Simulation summary

r2SCAN+rVV10 gives La8IrAs3Te4 (R-3m) a DOS at the Fermi level of 0.51 per eV per atom.

MN15 predicts that post-perovskite MgGeO3 (Cmcm) (+1% (001) biaxial strain, out-of-plane dimension fixed) has a calculated Eg^dir of 6.884 eV. Experimentally, unstrained MgGeO3 (Pbca) has an optical gap of 5.68 eV (polycrystal, 295 K, diffuse reflectance).

HSE06 predicts that orthorhombic Ti2Rb3Br9 (Cmc21) has a calculated Eg (direct) of 2.24 eV.

r2SCAN gives tetragonal Au2Ag2La (I4/mmm) an optical reflectivity R at 450 nm of 45 %, an optical reflectivity R at 550 nm of 57 %, an optical reflectivity R at 633 nm of 58 % and an optical reflectivity R at 650 nm of 56 %.

PBEsol predicts that monoclinic Ti4CO5 (C2/m) has a bulk modulus B of 145 GPa.

PBEsol predicts that orthorhombic AgCu3Nb6 (Amm2) ((010) plane strained biaxially by -0.75%) has an average volume per atom of 15.7 Å^3/atom.

r2SCAN gives rhombohedral Hf3Cu3S8 (R-3m) an EFG Vzz (Hf) of 8.27 ×10²¹ V/m², a Hf quadrupolar asymmetry parameter ηQ of 0.04, a Hf quadrupolar coupling constant CQ (absolute value) of 674 MHz and a max. NQR freq. (Hf) of 144 MHz.

PET-MAD-S 1.6 (machine-learned potential) predicts that trigonal In2TaTi3 (P-3m1) has a heat of formation of -0.17 eV atom⁻¹.

r2SCAN gives In substituting for Cd (site 1 of 2) in Mg2BeCdS4 (R3m) (1 in 6) a M_tot per cell of 1 μ_B and a maximum local spin moment of 0.230 μ_B.

r2SCAN+rVV10 gives cubic Cs2SeBr6 (Fm-3m) an average Bader charge of Cs of 0.85 e, an average Bader charge of Se of 0.87 e and an average Bader charge of Br of -0.43 e.

r2SCAN gives orthorhombic CaBaGe3 (Cmcm) a DOS at the Fermi level of 0.37 per eV per atom.

r2SCAN+SOC predicts that orthorhombic Sb2Se3 (Fdd2) (remark: The undoped crystal's own electrons and holes change the coefficient by 10 μV/K or more up to 10¹⁸ per cm³ at 300 K, up to 10¹⁹ at 600 K and up to 10²⁰ at 900 K, and the second set's often at heavier doping and lower temperature too. Those values, of which some even have their sign reversed, hang on the gap, and on giving electrons and holes the same relaxation time. r2SCAN usually makes a gap too narrow. HSE06 gives these bands a gap of 0.39 eV) has an intrinsic Seebeck coefficient at 300 K of -24 uV/K, an intrinsic Seebeck coefficient at 600 K of -17 uV/K and an intrinsic Seebeck coefficient at 900 K of -31 uV/K.

r2SCAN gives monoclinic Ag2CuMg8 (C2/m) a bare Drude plasma energy of 6.37 eV, an unscreened plasma energy (minimum over polarisation directions) of 5.52 eV, a lowest plasmon excitation energy of 10.31 eV, a quasi-static Q_LSPR (−ε1/ε2) at 633 nm of 1.4, an absorptance averaged over the solar spectrum in the opaque limit of 19 % and a luminous transmittance of a 10 nm thick film of 21 %.

r2SCAN gives GaSnF5 (C2/c) a density ρ of 4.81 g/cm³.

r2SCAN+rVV10 gives tetragonal Rb2GeI2Cl2 (I4/mmm) a heat of formation of -1.45 eV atom⁻¹.

r2SCAN predicts that Ca2Pd3PtSb4 (P-4m2) has a DOS at the Fermi level of 0.40 per eV per atom.

r2SCAN+rVV10 predicts that rock-salt TbN(100) with an orthorhombic Ba2ZnBi2(010) overlayer has a work of separation of 0.62 J/m2, a closest atomic contact across the interface of 3.06 Å and an interfacial dipole energy of -0.09 eV.

r2SCAN gives BaRh3B2 (P6/mmm) an elastic modulus c11 of 324 GPa, an elastic modulus c12 of 128 GPa, an elastic modulus c13 of 96.2 GPa, an elastic modulus c33 of 392 GPa and an elastic modulus c44 of 79.1 GPa.

r2SCAN predicts that the (110) surface of orthorhombic SnTiS2Se2 (Imm2) (5.1 Å thin film) (remark: doubtful) has a WF of 5.10 eV.

r2SCAN predicts that CaAs2 (P21/m) (at 300 K) has a median group velocity of heat-carrying phonons along the direction of highest thermal conductivity of 1.8 km s⁻¹ and a median lifetime of phonons carrying heat along the best-conducting direction of 5.3 ps.

r2SCAN predicts that Ga3NSb2 (I-4m2) has a lowest zone-center optical phonon frequency (negative if imaginary) of 36.88 cm⁻¹.

r2SCAN gives MgRh2In (Fm-3m) an average Bader charge of Mg of 1.60 e, an average Bader charge of Rh of -1.06 e and an average Bader charge of In of 0.51 e.

r2SCAN+rVV10 gives hexagonal ZrH2Cl3 (P63/mmc) a luminous transmittance of a 10 nm thick film of 98 %, a spectral width of the hyperbolic regime of 1.95 eV and a mean imaginary part of the interband dielectric function from 800 to 2500 nm of 0.16.

r2SCAN+rVV10 shifted to the HSE06 gap gives orthorhombic HgPrRbSe3 (Cmcm) (remark: 4f levels left out) a calculated absorption onset relative to the band gap of 0.07 eV, a photon energy hν at the 10 per micron onset of direct absorption of 3.15 eV, an α at 589 nm (direct transitions only) of 0.00 per μm and an ideal solar cell efficiency for a 0.5 μm thick absorber with direct absorption only of 17.8 %.

PBEsol predicts that ZrAl3-type InPd3 (I4/mmm) has an average volume per atom of 15.6 Å^3/atom.

r2SCAN+U gives trigonal ordered Ba1.5Ca0.5CoO4 (P-3m1) an E_hull of 33 meV atom⁻¹ and a density ρ of 5.10 g/cm³.

r2SCAN+rVV10 gives BP2H5 (P1) an E_hull of 79 meV atom⁻¹, a cohesion energy of 3.20 eV atom⁻¹ and a density ρ of 1.45 g/cm³.

r2SCAN gives monoclinic Cu2Sc2P3 (C2/m) an average QTAIM atomic volume of Sc of 10.6 Å^3, an average QTAIM atomic volume of Cu of 12.5 Å^3 and an average QTAIM atomic volume of P of 21.7 Å^3.

r2SCAN gives hexagonal NbAgS2 (P63/mmc) a closest Ag–S contact distance of 2.39 Å and a closest Nb–S contact distance of 2.48 Å.

r2SCAN+rVV10 predicts that monoclinic Pb2AgBr5 (C2/c) has a closest Ag–Br contact distance of 2.80 Å and a closest Pb–Br contact distance of 2.96 Å.

HISS gives the (100) surface of monoclinic IrTi2Ge2 (C2/m) (8.7 Å thin film) a calculated bandgap energy of 0.00 eV.

r2SCAN predicts that tetragonal IrFe4 (I4/m) has a magnetic moment of 2.34 μB per atom.